{"compound": "rock-salt rubidium bromide (RbBr)", "method": "LDA", "mean linear thermal expansivity at room temperature [10⁻⁶/K]": 29.43, "heat-capacity-weighted average of the mode Grüneisen parameters at room temperature": 1.485, "C_p(300 K) [J/(mol K)]": 51.20, "entropy (298.15 K) [J/(mol K)]": 103.00, "experiment": "linear thermal expansion coefficient = 36.98 10⁻⁶/K (rock-salt, single crystal, 270 K, interferometry), Grüneisen parameter = 1.42 (NaCl structure, from thermal data), heat capacity = 52.8 J/(mol K) (298.15 K, evaluated compilation), standard entropy = 110 J/(mol K) (298 K)"}
{"compound": "Ga₂BP₃", "space_group": "P3m1", "method": "PET-OMAD-S (machine-learned potential)", "lowest optical phonon frequency at Γ (imaginary shown as negative) [1/cm]": 73.52, "mean linear thermal expansivity at room temperature [10⁻⁶/K]": 4.203, "linear thermal expansivity normal to the c-axis at room temperature [10⁻⁶/K]": 4.891, "linear thermal expansivity along c at room temperature [10⁻⁶/K]": 2.826, "heat-capacity-weighted average of the mode Grüneisen parameters at room temperature": 0.620, "C_p(300 K) [J/(mol K)]": 122.10}
{"compound": "rock-salt strontium telluride (SrTe)", "space_group": "Fm-3m", "method": "LDA", "mean linear thermal expansivity at room temperature [10⁻⁶/K]": 14.16, "heat-capacity-weighted average of the mode Grüneisen parameters at room temperature": 1.434, "C_p(300 K) [J/(mol K)]": 49.74, "entropy (298.15 K) [J/(mol K)]": 89.56}
{"compound": "nickeline (NiAs)", "space_group": "P63/mmc", "system": "at 8 GPa", "method": "PBEsol", "lowest optical phonon frequency at Γ (imaginary shown as negative) [1/cm]": 135.5, "mean linear thermal expansivity at room temperature [10⁻⁶/K]": 9.353, "heat-capacity-weighted average of the mode Grüneisen parameters at room temperature": 1.824, "C_p(300 K) [J/(mol K)]": 47.76, "entropy (298.15 K) [J/(mol K)]": 62.46, "experiment": "NiAs (P63/mmc) at ambient pressure: standard entropy = 45.38 J/(mol K) (single crystal, 298.15 K)"}
{"compound": "hcp silver (Ag)", "space_group": "P6₃/mmc", "system": "hexagonal close-packed starting structure", "method": "PET-OMAD-S (machine-learned potential)", "lowest optical phonon frequency at Γ (imaginary shown as negative) [1/cm]": 75.72, "mean linear thermal expansivity at room temperature [10⁻⁶/K]": 12.45, "linear thermal expansivity normal to the c-axis at room temperature [10⁻⁶/K]": 42.14, "linear thermal expansivity along c at room temperature [10⁻⁶/K]": -46.94, "heat-capacity-weighted average of the mode Grüneisen parameters at room temperature": 1.769, "C_p(300 K) [J/(mol K)]": 24.77, "experiment": "Ag (Fm-3m): linear thermal expansion coefficient = 18.9 10⁻⁶/K (293 K), linear thermal expansion coefficient = 19 10⁻⁶/K (at STP), Grüneisen parameter = 2.35 (high-temperature harmonic limit, corrected to fixed volume, thermal expansion and bulk modulus); Ag (fcc, Fm-3m): linear thermal expansion coefficient = 19.2 10⁻⁶/K, heat capacity = 6.095 cal/(mol K)"}
{"compound": "intermetallic Y₃Cu₂Au", "space_group": "P-3m1", "method": "PBEsol", "mean linear thermal expansivity at room temperature [10⁻⁶/K]": 12.31, "heat-capacity-weighted average of the mode Grüneisen parameters at room temperature": 1.572, "C_p(300 K) [J/(mol K)]": 151.56, "entropy (298.15 K) [J/(mol K)]": 275.76}
{"compound": "HgNiF₆ (mercury nickel fluoride)", "space_group": "R-3", "system": "temperature: 300", "method": "self-consistent phonons (a learned potential corrected by PBEsol, on DFT's structure as the potential relaxed it when warm)", "phonon entropy S_ph (300 K, SCPH, PBEsol-corrected machine-learning force field) [J/(mol K)]": 210.4, "dynamical stabilization temperature (SCPH, PBEsol-corrected potential) [K]": 0.0}
{"compound": "Ca₃Al₂Ge₄O₁₄", "space_group": "P321", "method": "a learned potential, harmonic, on a structure that the potential relaxed and DFT didn't", "edge ratio ν_high/ν_low of the lowest-lying vibrational band gap predicted by an ML potential (1 for a gapless spectrum)": 1.03, "E_ZP (ML potential) [meV atom⁻¹]": 78.7, "MLIP vibrational entropy S_vib at 298 K [J/(mol K)]": 393}
{"compound": "Tl₂ZnSnSe₄ (thallium zinc tin selenide)", "space_group": "I-42m", "method": "PBEsol, harmonic", "edge ratio ν_high/ν_low of the lowest-frequency vibrational band gap calculated with PBEsol (1 if no gap opens)": 1.12, "PBEsol zero-point energy [meV atom⁻¹]": 19.4, "vibrational contribution to the entropy at T = 298 K from DFT-PBEsol [J/(mol K)]": 388.8}
{"compound": "intermetallic VZn₃", "space_group": "Pm-3m", "system": "under 8 GPa", "method": "PBEsol", "lowest optical phonon frequency at Γ (imaginary shown as negative) [1/cm]": 177.6, "mean linear thermal expansivity at room temperature [10⁻⁶/K]": 9.669, "heat-capacity-weighted average of the mode Grüneisen parameters at room temperature": 1.631, "C_p(300 K) [J/(mol K)]": 94.64, "entropy (298.15 K) [J/(mol K)]": 114.72}
{"compound": "intermetallic TiRh₃", "space_group": "Pm-3m", "method": "PET-OMAD-S (machine-learned potential)", "mean linear thermal expansivity at room temperature [10⁻⁶/K]": 8.414, "heat-capacity-weighted average of the mode Grüneisen parameters at room temperature": 2.072, "C_p(300 K) [J/(mol K)]": 95.20, "entropy (298.15 K) [J/(mol K)]": 122.08}
{"compound": "Ga₃PSb₂", "space_group": "Imm2", "method": "PBEsol", "lowest optical phonon frequency at Γ (imaginary shown as negative) [1/cm]": 51.91, "mean linear thermal expansivity at room temperature [10⁻⁶/K]": 6.207, "heat-capacity-weighted average of the mode Grüneisen parameters at room temperature": 0.741, "C_p(300 K) [J/(mol K)]": 140.04, "entropy (298.15 K) [J/(mol K)]": 208.50}